Simulation summary

Task: estimate the r²SCAN+rVV10 with HSE06 band edges result for Tb at the Ag position in Al3AgAs2Te2 [P-4m2, No. 115] (at the chemical potential limit most favorable to the defect) (remark: further charges may be stable).
Answer: formation energy E_f of the defect with charge +2 for a Fermi level at the top of the valence band 0.90 eV and formation energy E_f of the defect with charge +1 for a Fermi level at the top of the valence band 1.84 eV

Task: estimate the r²SCAN+U result for Re3NiLa5O16 [P-1, No. 2].
Answer: Ni-projected spin moment magnitude from a calculation with spin-orbit coupling 1.69 μ_B and net spin moment μS from a spin-orbit calculation 0.06 μB per formula unit

Q: What does r²SCAN+rVV10 give for BeK3Cl5 [I4/mcm, No. 140]?
A: The E_above_hull is 0.0 meV atom⁻¹, the E_coh is 3.62 eV/atom and the ρ is 2.23 g/cm^3.

Q: What does vdW-DF give for HgAu2GeTe4 [I-42m, No. 121] (remark: without LO-TO splitting)?
A: The highest-frequency Γ mode without LO–TO splitting is 184 cm^-1.

Q: What does HSEsol give for CrMnB8 [P2/m, No. 10]?
A: The mean atomic volume is 7.0 Å3/atom.

Task: estimate the r²SCAN + SOC result for Mn2MoB4 [Immm, No. 71].
Answer: orbital moment μL of Mo for spins parallel to the a axis -0.003 μ_B and μ_orb of Mo (spins ∥ b) 0.000 μ_B

Task: estimate the r²SCAN+U result for Mo3K2CsF12 [R-3m, No. 166].
Answer: effective mass of electrons in the (001) plane 1.1 m_e and electron effective mass along the c axis 34 m_e

Task: estimate the r²SCAN+rVV10 result for Ru2Y3 [I4/mmm, No. 139].
Answer: interband imaginary permittivity ε″ at 0.5 eV 37, interband imaginary permittivity ε″ at 0.75 eV 29, interband imaginary permittivity ε″ at 1 eV 35, interband imaginary permittivity ε″ at 1.25 eV 27, interband imaginary permittivity ε″ at 1.5 eV 21 and interband imaginary permittivity ε″ at 2 eV 16

Task: estimate the r²SCAN+U result for ReNiAcO6 [P312, No. 149].
Answer: mean Bader effective charge QB of Ni 1.37 e, mean Bader effective charge QB of Ac 2.44 e, mean Bader effective charge QB of Re 3.13 e and mean Bader effective charge QB of O -1.15 e

Task: estimate the r²SCAN result for ZnHgMg2S4 [I-42m, No. 121].
Answer: basal-plane hole effective mass 0.99 m_e and hole effective mass along the c axis 1.3 m_e

Q: What does r²SCAN+rVV10 give for PbSbO2Cl [Cmcm]?
A: The mean atomic volume is 18.6 Å3/atom.
As measured, PbSbO2Cl (Cmcm) has a volume of 18.69 Å³/atom (diffraction).

Q: What does r²SCAN+rVV10 give for Rb2Cu2ZrSe4 [C2/m]?
A: The interband imaginary permittivity ε″ at 0.5 eV is 0.58, the interband imaginary permittivity ε″ at 0.75 eV is 0.29, the interband imaginary permittivity ε″ at 1 eV is 1.1, the interband imaginary permittivity ε″ at 1.25 eV is 1.2, the interband imaginary permittivity ε″ at 1.5 eV is 4.0 and the interband imaginary permittivity ε″ at 2 eV is 7.5.

Task: estimate the PBEsol+DMFT result for the CrAgBaTe3 (001) surface [P2_1/m, No. 11] (9.5 Å thick layer).
Answer: long-time d-shell moment in the paramagnet (maximum over sites) 3.684 μ_B and largest instantaneous d-shell moment m_inst 3.857 μ_B

Q: What does r²SCAN give for Zn2MgO3 [Imm2, No. 44]?
A: The electron Fröhlich coupling constant is 0.988, the electron-polaron binding energy Eb is 74 meV, the polaronic electron mass is 0.32 m_e, the αh is 2.61, the hole polaron binding energy is 201 meV and the hole effective mass including the polaron correction is 3.6 m_e.

Task: estimate the r²SCAN result for AuAsOS [P21].
Answer: C46 1.8 GPa

Task: estimate the r²SCAN result for Mo2ZrB4 [Immm, No. 71].
Answer: n(Zr 4d) per atom summed over filled states 3.1, EF-referenced center of mass of the occupied Zr 4d partial DOS -4.23 eV, n(Mo 4d) per atom summed over filled states 5.1, EF-referenced center of mass of the occupied Mo 4d partial DOS -3.66 eV, n(B 2p) per atom summed over filled states 2.5 and EF-referenced center of mass of the occupied B 2p partial DOS -5.14 eV

Q: What does r²SCAN give for CuBaSi2 [Pmmn, No. 59]?
A: The optical absorption per unit volume of a small spherical particle in water between 400 and 700 nm is 10 μm²/μm³ and the optical absorption per unit volume of a small spherical particle in water between 700 and 1350 nm is 5.7 μm²/μm³.

Task: estimate the r²SCAN result for AuSr2 [Pnnm, No. 58].
Answer: free-carrier plasma energy without interband screening 3.19 eV, lowest of the three principal unscreened plasma energies 2.68 eV, energy of the lowest plasmon mode 3.69 eV, width Δ(ħω) of the transparency band above the plasmon 0.19 eV, quasi-static Q_LSPR (−ε1/ε2) at 633 nm 0.93 and solar energy absorption of an opaque layer 37 %

Task: estimate the r²SCAN+U result for Na7U5Si4O24 [P-1].
Answer: fully spin-polarised energy range at the top of the valence band 0.89 eV and fully spin-polarised energy range at the bottom of the conduction band 0.06 eV

Q: What does r²SCAN with HSE06 band edges give for Ba at the K position in MgK2H4 [I4/mmm, No. 139]?
A: The number of unpaired electrons (q = +1) is 0.00 and the number of unpaired electrons (q = 0) is 1.

Task: estimate the r²SCAN+D3(BJ) result for BiSb3P4Se4 [P1, No. 1].
Answer: mean atomic volume 28.3 Å3/atom

Q: What does r²SCAN+U give for Ca3Mn2Ir2O12 [P1]?
A: The G is 75.4 GPa, the Young's modulus (Y) is 192 GPa, the Poisson's ratio σ is 0.27, the ρ is 6.26 g/cm^3, the bulk modulus of elasticity is 139 GPa and the universal anisotropy factor AU is 0.16.

Task: estimate the r²SCAN+rVV10 result for CrAsSe3 [Pnma, No. 62] (at a temperature of 600 K).
Answer: phonon frequency at 50% of cumulative κ_lat (grain size 100 nm) 64 cm^-1 and phonon frequency at 90% of cumulative κ_lat (grain size 100 nm) 126 cm^-1

Task: estimate the HSE06 + SOC result for Bi4GeTe6S [P-3m1].
Answer: undoped a-axis Seebeck coefficient at 600 K -42 uV/K

Q: What does r²SCAN give for hexagonal InGaO3 [P63/mmc]?
A: The mean atomic volume is 11.5 Å3/atom.
Experimentally, InGaO3 (P63/mmc) has a volume of 11.42 Å³/atom (diffraction).

Task: estimate the LDA result for a freestanding sheet of SnAt2 (2L, parallel orientation, At eclipsing At).
Answer: ionization potential 5.37 eV

Q: What does r²SCAN give for SnRhRuZr [F-43m, No. 216]?
A: The Ru-projected spin moment magnitude from a calculation with spin-orbit coupling is 0.56 μ_B, the Rh-projected spin moment magnitude from a calculation with spin-orbit coupling is 0.46 μ_B and the net spin moment μS from a spin-orbit calculation is 0.99 μB per formula unit.

Q: What does r²SCAN+rVV10 give for InLi5Te4 [P-42m, No. 111]?
A: The ρ is 4.09 g/cm^3, the energy above the lowest-energy combination of other phases is 80 meV atom⁻¹ and the E_coh is 3.00 eV/atom.

Task: estimate the r²SCAN result for KYbP2O7 [P21/c].
Answer: effective mass of holes in the b direction 8.2 m_e, effective mass of holes at 6° to the c-axis 20 m_e and valence-band hole effective mass at an angle of 6° to the reciprocal axis a* 21 m_e

Q: What does r²SCAN give for Ti2MgSe4 [C2/m, No. 12]?
A: The magnetic moment at the Ti site is 0.81 μ_B.

Q: What does HSE06 give for RaAuO2 [C2/m]?
A: The computed energy gap is 2.43 eV.

Q: What does r²SCAN give for Zn2Ni9Zr [P4/mmm, No. 123]?
A: The mean Bader effective charge QB of Zr is 1.56 e, the mean Bader effective charge QB of Ni is -0.24 e and the mean Bader effective charge QB of Zn is 0.31 e.